DFT results

formula  space group  system  method  remark  result  experimental value
AgPdZr₂F₁₁  C2/m  -  r2SCAN  -  cell volume per atom 16 Å³/atom  volume 15.31 Å³/atom (diffraction)
boron nitride (BN)  F4̄3m  Be_B defect  r²SCAN with HSE06 band edges  further charges may be stable  trap level Et − Ev (0/1-) 0.62 eV; trap depth Ec − Et (0/1-) 5.18 eV  BN (zinc blende, F-43m): defect level above the valence band 0.3 eV (for Be, acceptor, activation energy, electrical measurements)
Y₂Pt₆ZnB  R3̄m  -  r2SCAN  -  average volume of yttrium atoms by Bader partitioning 14.8 Å³; average volume of platinum atoms by Bader partitioning 21.5 Å³; average volume of zinc atoms by Bader partitioning 11.4 Å³; average volume of boron atoms by Bader partitioning 5.1 Å³  -
silver(I) arsenate (Ag₃AsO₄)  P4̄3n  -  mBEEF  -  ΔEf -0.8 eV/atom  formation enthalpy -634 kJ/mol (powder, 298 K, tabulated standard enthalpy)